Calculated properties

Calculations on CoFeAm2O6 [P21/c] with r2SCAN+U yield a cell volume per atom of 11 Å3/atom.
Calculations on Sr4N2S [Cmcm] with DFT (r2SCAN) yield a cell volume per atom of 23 Å3/atom.
Calculations on ZnIn4P4Se [R3m] with hybrid DFT (HSE06) yield a cell volume per atom of 25 Å3/atom.
Calculations on Na2MnGa2O6 [C2/m] with r2SCAN+U yield a cell volume per atom of 11 Å3/atom.
Calculations on Sc4Ir3Al [P4/mmm] with DFT (r2SCAN) yield a cell volume per atom of 17 Å3/atom.
With DFT (r2SCAN), we obtain for Zr4ZnGaN2 [P-6m2] a cell volume per atom of 16 Å3/atom.
Calculations on CaPtInSn [Cmc21] with DFT (r2SCAN) yield a cell volume per atom of 23 Å3/atom.
Calculations on ordered CdSe0.5Te0.5 [R3m] with bond-order (force field) yield a cell volume per atom of 31 Å3/atom.
With DFT (r2SCAN), we obtain for Pd6Cu5Au [Cmmm] a cell volume per atom of 14 Å3/atom.
With DFT (r2SCAN), we obtain for Al5N2As3 [Cm] a cell volume per atom of 17 Å3/atom.
Calculations on TaWSe4 [P-6m2] with r2SCAN+rVV10 yield a cell volume per atom of 21 Å3/atom.
Calculations on HfTiV2Si4 [Pmmm] with r2SCAN+SOC yield a cell volume per atom of 14 Å3/atom.
Calculations on Rb3Sc2NpS6 [C2/m] with r2SCAN+rVV10 yield a cell volume per atom of 26 Å3/atom.
Calculations on MgFeSn4 [I4/mcm] with DFT (r2SCAN) yield a cell volume per atom of 22 Å3/atom.
Calculations on Nb4W2CoAl [R-3m] with DFT (PBEsol) yield a cell volume per atom of 16 Å3/atom.
With r2SCAN+rVV10, we obtain for Ba4N2HI [R-3m] a cell volume per atom of 27 Å3/atom.
With DFT (r2SCAN), we obtain for Ni2Pt6Sn [C2/m] a cell volume per atom of 15 Å3/atom.
With r2SCAN+rVV10, we obtain for Ca6TiO8 [Fm-3m] a cell volume per atom of 14 Å3/atom.
Calculations on Y3Cu2 [P4/mbm] with DFT (r2SCAN) yield a cell volume per atom of 24 Å3/atom.
With DFT (r2SCAN), we obtain for Zr2V3Si [P6_3/mmc] a cell volume per atom of 17 Å3/atom.
In experiments on Li2O (Fm-3m) at ambient pressure, the volume is 8.22 Å³/atom (diffraction). Calculations on Li2O [Pnma] (under an applied pressure of 12 GPa) with hybrid DFT (HSE06) yield a cell volume per atom of 7 Å3/atom.
With GFN1-xTB (tight binding), we obtain for AlB3N4 [Amm2] a cell volume per atom of 8 Å3/atom.
In the lab, Cu3Se2 (P-421m) at ambient pressure shows a volume of 17.54 Å³/atom (diffraction). Calculations on Cu3Se2 [R32] (under an applied pressure of 16 GPa) with DFT (PBEsol) yield a cell volume per atom of 14 Å3/atom.
Calculations on Ga3Al2As4Sb [R3m] with DFT (r2SCAN) yield a cell volume per atom of 24 Å3/atom.
Calculations on NbZr2C2 [Immm] with DFT (PBEsol) yield a cell volume per atom of 14 Å3/atom.
With DFT (r2SCAN), we obtain for a statistically disordered mixed crystal of LaCuPdSi2 [I4/mmm] a cell volume per atom of 18 Å3/atom.
Calculations on La4CuAu2As8 [P2] with DFT (r2SCAN) yield a cell volume per atom of 24 Å3/atom.
Calculations on LaTiGe3 [P6_3/mmc] with DFT (r2SCAN) yield a cell volume per atom of 20 Å3/atom.
With DFT (r2SCAN), we obtain for YFeSn3 [Amm2] a cell volume per atom of 24 Å3/atom.
With MACE-MPA-0 (machine-learned potential), we obtain for Y3Al3In2N8 [P2/m] a cell volume per atom of 12 Å3/atom.
Calculations on Ga8C [P-1] with DFT (r2SCAN) yield a cell volume per atom of 19 Å3/atom.
With DFT (PBEsol), we obtain for Au5Zn3 [P4/mmm] (under an applied pressure of 10 GPa) a cell volume per atom of 15 Å3/atom.